[PET-MAD-S 1.6+D3(BJ) (machine-learned potential)] Cu2CdSiSe4 (space group I-42m) (remark: without LO-TO splitting): top zone-centre optical mode = 404 cm-1
[r2SCAN with HSE06 band edges] B2CS (space group I-42d), N on S's site, in the growth that favours it most: formation energy at the VBM for charge state 0 = 2.59 eV, formation energy at the VBM for charge state -1 = 2.66 eV
[r²SCAN] RbScF4 (space group Cmcm): electron mass parallel to the a-axis = 1.6 m0, electron effective mass along the c axis = 22 m0
[r²SCAN] TaCuZn (space group I4mm): calculated E_gap with SO coupling = 0.00 eV
[r2SCAN shifted to the HSE06 gap] EuLi2GeSe4 (space group I-42m): calculated absorption onset energy minus bandgap = 0.09 eV, energy at which direct absorption first reaches 10 per micrometre = 2.66 eV, linear absorption coefficient (direct transitions, 589 nm) = 5.4 per μm, photovoltaic efficiency limit of a 0.5 μm film from direct optical transitions = 22.6 %
[HSE06 + SOC] Li-Y-Bi compound Li3YBi2 (space group P-3m1): undoped conductivity σ along lattice vector a divided by scattering time τ at 300 K = 23 ×10¹⁸ per Ω m s, undoped conductivity σ along lattice vector a divided by scattering time τ at 600 K = 27 ×10¹⁸ per Ω m s, undoped conductivity σ along lattice vector a divided by scattering time τ at 900 K = 32 ×10¹⁸ per Ω m s, intrinsic c-axis conductivity per unit relaxation time (σ_c/τ) at T = 300 K = 29 ×10¹⁸ per Ω m s, intrinsic c-axis conductivity per unit relaxation time (σ_c/τ) at T = 600 K = 30 ×10¹⁸ per Ω m s, intrinsic c-axis conductivity per unit relaxation time (σ_c/τ) at T = 900 K = 32 ×10¹⁸ per Ω m s
[r2SCAN+rVV10] film of Bi3Se4(0001) [R-3m] on SnS2(0001) [P-3m1]: d_min (film–substrate) = 3.46 Å, interfacial dipole = -0.783 eV
[LAK] La2NiSnO6 (lanthanum nickel tin oxide) (space group P4/mmm), P = 4.5 GPa: magnetic moment = 0.20 Bohr magnetons per atom
[RPA+ on r2SCAN's orbitals] ZnO, Ga migration by the vacancy mechanism, wurtzite, on Zn's site, paired with a vacancy of Zn, charge -1 (remark: this method missed its lab check): E_mig (within the (0 0 1) plane) = 1.53 eV
[optB86b-vdW] Y6CSe3S2 (space group C2/m), (010)-oriented surface, 5.8 Å slab: work function = 3.11 eV
[r²SCAN] monocelsian (barium aluminum silicate): per-axis rms displacement of Ba atoms from equilibrium at 0 K = 0.040 Å, per-axis rms displacement of Al atoms from equilibrium at 0 K = 0.044 Å, per-axis rms displacement of Si atoms from equilibrium at 0 K = 0.042 Å, per-axis rms displacement of O atoms from equilibrium at 0 K = 0.061 Å
[MACE-MPA-0 (machine-learned potential)] Ba-In-Cd compound Ba2In6Cd (space group P-3m1): heat of formation = -0.36 eV atom⁻¹
[r2SCAN + SOC] ordered Rb0.5K0.5OsO4 (space group I-4m2): spin magnetisation = 0.10 T
[r2SCAN+rVV10 shifted to the HSE06 gap] C20H39N5O7 (space group P1): refractive index extrapolated to infinite wavelength = 1.60, high-frequency relative permittivity = 2.57, optical constant n at 589 nm = 1.62, optical birefringence (λ → ∞) = 0.083, optical anisotropy Δn (589 nm) = 0.091, Abbe number = 53
[r²SCAN] IrPS (space group P2_1/c): zz component of the P electric-field-gradient tensor in its principal axis system = 10.7 ×10²¹ V/m², EFG asymmetry parameter η at the P site = 0.05, zz component of the S electric-field-gradient tensor in its principal axis system = 7.55 ×10²¹ V/m², EFG asymmetry parameter η at the S site = 0.40, magnitude of e²qQ/h at the S site = 12.7 MHz, highest ν_NQR(S) = 6.51 MHz
[r2SCAN+rVV10 with HSE06 band edges] ScGe2(021) [Cmcm]/CaIn2P2(10-10) [P6_3/mmc] (remark: this method failed a lab check: a barrier's change between two metals on one substrate): n-type barrier height = 1.44 eV, p-type barrier height = -0.294 eV
[HSE06] ordered CuSn0.5Si0.5S2 (space group P3_1): mean atomic volume = 20.4 A^3/atom
[HSE06+D3(BJ)] PtNbS2Te2 (space group P1): calculated electronic band gap = 0.00 eV
[HSE06] Mg6ZnVO8 (magnesium zinc vanadium oxide) (space group P4/mmm): maximum absolute site-projected moment within V spheres = 2.20 μ_B
[r²SCAN] Y3RuRh (space group P21/c): zz component of the Ru electric-field-gradient tensor in its principal axis system = 7.36 ×10²¹ V/m², EFG asymmetry parameter η at the Ru site = 0.78, magnitude of e²qQ/h at the Ru site = 81.9 MHz, highest ν_NQR(Ru) = 22.5 MHz, zz component of the Rh electric-field-gradient tensor in its principal axis system = 8.84 ×10²¹ V/m², EFG asymmetry parameter η at the Rh site = 0.95
[r2SCAN + SOC] FeSi2 (iron disilicide) (space group Cmce), conduction electrons (remark: The undoped crystal's own electrons and holes change the coefficient by 10 μV/K or more up to 10¹⁸ per cm³ at 600 K and up to 10¹⁹ at 900 K, and the second set's often at heavier doping and lower temperature too. Those values, of which some even have their sign reversed, hang on the gap, and on giving electrons and holes the same relaxation time. HSE06 gives these bands a gap of 1.60 eV): S (600 K, doping 1e+18 cm⁻³) = -808 uV/K, S (600 K, doping 1e+19 cm⁻³) = -620 uV/K, S (600 K, doping 1e+20 cm⁻³) = -422 uV/K, S (600 K, doping 1e+21 cm⁻³) = -225 uV/K
[r²SCAN] Th6AsP2S3 (space group C2/m): spectral width of the hyperbolic regime = 0.00 eV, average interband ε₂ between 800 and 2500 nm = 25
[r²SCAN] YTaCo4B4 (space group P4/mmm): G-modulus = 147 GPa, Young's modulus = 356 GPa, Poisson's ratio σ = 0.21, calculated density = 8.62 g/cc, bulk modulus (K) = 200 GPa, universal elastic anisotropy (A_U) = 0.26
[r²SCAN] MoCoB (molybdenum cobalt boride) (space group Pnma): B_0 = 329 GPa
[r²SCAN] Pt2Ge (platinum germanide) (space group P4/nmm): mean atomic volume = 15.9 A^3/atom
[r²SCAN] Ba-Rh-Pt-Ag compound Ba8RhPtAg2 (space group P2/m): average Bader charge of Ba = 0.88 e, average Bader charge of Rh = -2.02 e, average Bader charge of Pt = -1.94 e, average Bader charge of Ag = -1.55 e
[r2SCAN+rVV10] D03 Fe3Ge: mean density of states in a window of roughly ±0.4 eV centred on E_F = 0.787 states/eV per atom, spin polarization around the Fermi energy = -50.80 %, highest spin magnetic moment among all atomic sites = 2.704 μ_B; vs measured: Fe3Ge (Pm-3m): ordered moment 2.2 μB (for Fe, by magnetisation measurements)
[r2SCAN+rVV10 shifted to the HSE06 gap] CuCaSbTe3 (space group P2_1/m): refractive index n_b at 589 nm = 4.42, n(589 nm) at 10° from the a axis = 4.58, n(589 nm) at 21° from c = 5.53
[r2SCAN + SOC] Rb2NaAgBr4 (rubidium sodium silver bromide) (space group Imma): valence-band spin-splitting energy = 0.00 meV, spin-splitting parameter α of the valence band = 0.00 eV Å, SOC-induced conduction-band spin splitting = 0.00 meV, coefficient α of the linear-in-k spin splitting in the conduction band = 0.00 eV Å
[r²SCAN] La-Ag-Sn compound La2Ag2Sn (space group Immm): La 5d projected DOS at the Fermi level (states/eV per La atom) = 1.39, La 4f projected DOS at the Fermi level (states/eV per La atom) = 0.11, Ag 4d projected DOS at the Fermi level (states/eV per Ag atom) = 0.043, Sn 5s projected DOS at the Fermi level (states/eV per Sn atom) = 0.039, Sn 5p projected DOS at the Fermi level (states/eV per Sn atom) = 0.29
[r2SCAN with HSE06 band edges] ordered AgCd0.5Zn1.5GaS4 (space group P1), Co substituting for Zn (Co_Zn), 1a site, fractional coordinates 0.99, 0.5, 0.76, growth limit where the defect forms most readily: formation energy with the Fermi level at midgap = -0.01 eV
[r2SCAN+rVV10] C9H8F7NSi (space group P-1): VB1–VB2 splitting = 0.15 eV